## SnZnBeGeP4 (space group I-4, no. 82)
HSE12s results
mean atomic volume: 19.9 A^3/atom

## Rb2HfTeO6 (space group Fm-3m)
r²SCAN results
E(VB) − E(VB−1): 0.00 eV

## CaPdBN (space group P4/nmm), holes
r²SCAN+SOC results
remark: The undoped crystal's own electrons and holes change the coefficient by 10 μV/K or more up to 10²⁰ per cm³ at 300 K, up to 10²¹ at 600 K and up to 10²¹ at 900 K, and the second set's often at heavier doping and lower temperature too. Those values, of which some even have their sign reversed, hang on the overlap, and on giving electrons and holes the same relaxation time. r2SCAN can close a real gap. HSE06 gives these bands no gap
S (900 K, doping 1e+18 cm⁻³): -7 μV/K
S (900 K, doping 1e+19 cm⁻³): -7 μV/K
S (900 K, doping 1e+20 cm⁻³): 2 μV/K
S (900 K, doping 1e+21 cm⁻³): 57 μV/K

## ordered Mg0.5Zn0.5F2 (space group C2/m, no. 12)
r²SCAN+rVV10 results
hull distance: 122 meV atom⁻¹
cohesive energy: 4.30 eV/atom
crystal density: 3.92 g cm⁻³

## Al3RuCo2 (space group P4/mmm, no. 123)
r²SCAN results
total magnetic moment per atom: 0.00 μB/atom

## AgVZr2 (space group P4/mmm, no. 123)
r²SCAN results
zirconium 4d occupation number per atom: 3.2
centre of gravity of the occupied Zr 4d states with respect to the Fermi energy: -1.68 eV
vanadium 3d occupation number per atom: 3.8
centre of gravity of the occupied V 3d states with respect to the Fermi energy: -1.49 eV
silver 4d occupation number per atom: 9.7
centre of gravity of the occupied Ag 4d states with respect to the Fermi energy: -5.40 eV

## TlInO3 (space group R-3)
r²SCAN results
average Tl Bader charge: 1.60 e
average In Bader charge: 1.95 e
average O Bader charge: -1.19 e

## CdPb2O2BrCl (space group Cm, no. 8)
r²SCAN+rVV10 results
hull distance: 2 meV atom⁻¹
cohesive energy: 3.64 eV/atom
crystal density: 7.22 g cm⁻³
E_form (SOC): -1.273 eV/atom

## AuPt3Ba4 (space group Pmm2, no. 25)
r²SCAN results
compression modulus: 44 GPa

## Pd3Ni (space group Pmm2, no. 25)
r²SCAN results
total magnetic moment per atom: 0.48 μB/atom

## KF·2H2O (space group Pmc21, no. 26)
r²SCAN+rVV10 results
Vzz(K): 0.61 ×10²¹ V/m²
EFG asymmetry (K): 0.13
magnitude of CQ(K): 0.885 MHz
highest nuclear quadrupole resonance frequency of potassium: 0.444 MHz
Vzz(F): 1.24 ×10²¹ V/m²
EFG asymmetry (F): 0.00

## Cs2Ge3Br8 (space group C2/m, no. 12)
r²SCAN+rVV10 results
distance between the nearest germanium and bromine atoms: 2.68 Å
distance between the nearest cesium and bromine atoms: 3.51 Å

## CuCo2Ti3 (space group P4/mmm, no. 123)
HSEsol results
mean atomic volume: 12.9 A^3/atom

## Bi2SnPd (space group Cmmm, no. 65)
LDA results
remark: without LO-TO splitting
maximum zone-center phonon frequency (no LO-TO splitting): 173 1/cm

## cubic europium(II) titanate
LDA results
mean atomic volume: 11.3 A^3/atom
measured: volume = 11.91 Å³/atom (diffraction)

## C6H8AgIN2 (space group P-1, no. 2)
r²SCAN and r²SCAN+rVV10 results
maximum polar-mode LO frequency ωLO: 3502 1/cm

## SnB4O7 (space group Pmn21)
r²SCAN results
modulus of rigidity: 126 GPa
elastic modulus (E): 293 GPa
Poisson ratio (ν): 0.17
crystal density: 4.44 g cm⁻³
modulus of hydrostatic compression: 146 GPa
A^U: 0.08
measured: density = 4.44 g/cm³ (β, calculated from X-ray cell)

## TlInP2Se6 (space group P-1)
rVV10 results
mean atomic volume: 27.4 A^3/atom
measured: volume = 26.06 Å³/atom (175 K, diffraction)

## Sr5Fe3W2O15 (space group I4/m)
r²SCAN+U results
Sr 4d contribution to N(EF) in states per eV per Sr atom: 0.004
Fe 3d contribution to N(EF) in states per eV per Fe atom: 0.78
W 5d contribution to N(EF) in states per eV per W atom: 0.055
O 2p contribution to N(EF) in states per eV per O atom: 0.021

## Co8Nb (space group I4/mmm, no. 139)
r²SCAN results
mean Bader atomic volume of niobium: 12.6 Å³
mean Bader atomic volume of cobalt: 11.3 Å³

## Sr2Ba (space group Immm, no. 71)
r²SCAN results
modulus of rigidity: 5.4 GPa
elastic modulus (E): 13.8 GPa
Poisson ratio (ν): 0.28
crystal density: 2.87 g cm⁻³
modulus of hydrostatic compression: 10.3 GPa
A^U: 6.1

## AuCuSb (space group P4/nmm, no. 129)
r²SCAN results
spectral width of the hyperbolic regime: 0.00 eV
mean imaginary part of the interband dielectric function from 800 to 2500 nm: 26

## TiAl2MgO6 (space group R3, no. 146), niobium dopant on a titanium site
r²SCAN with HSE06 band edges results
remark: further charges may be stable
ZPL energy for hole capture by the 0 charge state: 4.27 eV

## Al2CuLa2 (space group C2/m, no. 12)
r²SCAN results
spectral width of the hyperbolic regime: 0.00 eV
mean imaginary part of the interband dielectric function from 800 to 2500 nm: 41

## V4CrS8 (space group P63/mmc, no. 194)
r²SCAN results
bulk-to-shear modulus ratio: 1.06
longitudinal elastic wave velocity (vl): 6.09 km s⁻¹
S-wave velocity VS: 3.94 km s⁻¹
average sound speed v_avg: 4.32 km s⁻¹
Debye temperature: 507 K
amorphous limit of the lattice thermal conductivity: 1.2 W m-1 K-1

## LaMg5Rh2 (space group Immm)
r²SCAN results
modulus of rigidity: 26.2 GPa
elastic modulus (E): 68.9 GPa
Poisson ratio (ν): 0.31
crystal density: 4.57 g cm⁻³
modulus of hydrostatic compression: 60.8 GPa
A^U: 0.80

## SnP4O12 (space group Pbcn, no. 60), (001) facet, O (out of 3 O) termination above O, O, half a layer of P, P, O, 2 O (out of 3 O) and Sn, from the bulk band edges
r²SCAN results
VBM depth below vacuum: 11.45 eV

## TaLaBa2O6 (space group P21/c, no. 14), magnesium dopant on a lanthanum site, defect formation energy minimized over growth conditions
r²SCAN with HSE06 band edges results
charge-state +2 formation energy (EF at the VB maximum): 0.40 eV
charge-state 0 formation energy (EF at the VB maximum): 1.81 eV
charge-state -1 formation energy (EF at the VB maximum): 2.79 eV

## K2PoCl8 (space group C2/m, no. 12)
r²SCAN+rVV10 results
hole effective mass at 9° from the normal to the bc plane: 1.7 m0
hole effective mass along [010]: 12 m0
mh at 9° to [001]: 16 m0

## In2ZnTi (space group P4/mmm, no. 123)
r²SCAN results
remark: metallic, and in good metals electrons carry most of the heat
electronic part of the thermal conductivity at 300 K derived from the electrical resistivity via the W–F law: 71 W m-1 K-1
bulk-to-shear modulus ratio: 1.73
longitudinal elastic wave velocity (vl): 4.66 km s⁻¹
S-wave velocity VS: 2.66 km s⁻¹
average sound speed v_avg: 2.96 km s⁻¹
Debye temperature: 333 K
amorphous limit of the lattice thermal conductivity: 0.79 W m-1 K-1

## RhLaCa3O6 (space group R-3c, no. 167)
r²SCAN results
E(VB) − E(VB−1): 0.06 eV

## θ-Ga2Cu, (001) facet, film thickness 11.5 Å
PET-MAD-S 1.6 (machine-learned potential) results
surface energy per unit area: 1.04 J/m²